Simulation summary

wurtzite ZnS (space group P63mc), -0.75% biaxial strain in the (10-10) plane
functional: PBEsol
static ε_r: 9
experiment: unstrained ZnS (F-43m): static permittivity 8.37 (300 K)

Ba₂HfSe₄ (space group I4/mmm, tetragonal)
functional: r2SCAN+rVV10
static ε_r: 35

zinc-blende AlSb, (001)-plane biaxial strain: -4.5%, cell clamped out of plane
functional: LDA
static ε_r: 12
experiment: unstrained AlSb (F-43m): static permittivity 11 (300 K)

LiGaS₂ (space group P-3m1, trigonal), ε_biax = +3% in the (0001) plane
functional: PBEsol
static ε_r: 24

ordered AlAs₀.₅Sb₀.₅ (space group P3m1, trigonal)
functional: r²SCAN
remark: doubtful
static ε_r: 11

Sr₂SiSeS₃ (space group P2₁, monoclinic)
functional: r²SCAN
static ε_r: 11

InGaAlN₃ (space group Imm2, orthorhombic)
functional: PBEsol
remark: doubtful
static ε_r: 11

griceite (LiF)
functional: PBE
static ε_r: 10
experiment: static permittivity 9.3 (NaCl structure, single crystal, 298 K)

BeF₂ (space group P6/m, hexagonal)
functional: r2SCAN+rVV10
static ε_r: 3

K₂CuAs (space group Cmcm, orthorhombic)
functional: PBE
remark: doubtful
static ε_r: 12

Cs₂W₂O₇ (space group P-3m1, trigonal)
functional: r²SCAN
static ε_r: 5

CdReCO₆ (space group P-1, triclinic)
functional: r²SCAN
static ε_r: 5